{"compound": "orthorhombic potassium thioantimonate", "method": "r2SCAN+rVV10", "atomic volume [Å³/atom]": 28, "experimental value": "volume = 29.12 Å³/atom (diffraction)"}
{"compound": "cubic Tc2NbGe", "space_group": "Fm-3m, no. 225", "method": "DFT (r2SCAN)", "room-temperature resistivity [μΩ-cm]": 13}
{"compound": "tetragonal CdCaO2", "space_group": "I41/amd, no. 141", "method": "hybrid DFT (HSE06)", "calculated VBM–CBM gap [eV]": 2.5, "experimental value": "Cd0.5Ca0.5O (alloy, Fm-3m): optical gap = 2.83 eV"}
{"compound": "tetragonal ZnCdS2", "space_group": "P-4m2, no. 115", "method": "PET-OMAD-S (machine-learned potential)", "E_f [eV/atom]": -0.7}
{"compound": "cubic calcium chloride (CaCl2)", "space_group": "Fm-3m, no. 225", "method": "DFT (LDA)", "E_f [eV/atom]": -2.6, "experimental value": "CaCl2 (Pnnm): formation enthalpy = -795.7 kJ/mol (298 K, experimental value from the JANAF tables)"}
{"compound": "hexagonal Zr2N2Se", "space_group": "P63/mmc, no. 194", "method": "r2SCAN+rVV10", "ρ_calc [g/cc]": 6.32, "decomposition energy (negative if stable) [meV atom⁻¹]": -162, "atomisation energy per atom [eV/atom]": 6.80}
{"compound": "monoclinic Zr2HfI2Br4", "space_group": "Cm, no. 8", "method": "DFT (r2SCAN)", "conduction-band density of states effective mass [m0]": 1.32, "lightest principal electron mass [m0]": 0.57, "m*_e along the heaviest axis [m0]": 1.05, "energy separation to the next conduction band at the CBM [eV]": 0.15, "density of states effective mass of holes m_dh [m0]": 1.67, "lowest hole effective mass in any crystal direction [m0]": 0.43}
{"compound": "rhombohedral UNiCa2O6", "space_group": "R3, no. 146", "method": "r2SCAN+U", "E_f [eV/atom]": -3.0}
{"compound": "orthorhombic AuLaOF2", "space_group": "Pnma, no. 62", "method": "DFT (r2SCAN)", "ρ_calc [g/cc]": 6.57, "decomposition energy (negative if stable) [meV atom⁻¹]": 274, "atomisation energy per atom [eV/atom]": 5.22}
{"compound": "cubic PdTiGe", "space_group": "F-43m, no. 216", "method": "PET-OMAD-S (machine-learned potential)", "atomic volume [Å³/atom]": 17, "experimental value": "PdTiGe (P-62m): volume = 15.52 Å³/atom (293 K, diffraction)"}
{"compound": "trigonal lead metastannate (PbSnO3)", "space_group": "P-31c, no. 163", "method": "DFT (r2SCAN)", "ρ_calc [g/cc]": 7.12, "decomposition energy (negative if stable) [meV atom⁻¹]": 20, "atomisation energy per atom [eV/atom]": 4.54, "experimental value": "PbSnO3 (phase not stated): density = 8.1 g/cm³"}
{"compound": "monoclinic TaSbO4", "space_group": "Cc, no. 9", "method": "r2SCAN, of the electrons alone, at long wavelengths", "refractive index n": 2.310, "Δn": 0.162, "experimental value": "TaSbO4 (stibiotantalite, Pna21): refractive index = 2.46 (single crystal, at 589 nm, greatest principal value), size of the birefringence = 0.08 (single crystal, at 589 nm)"}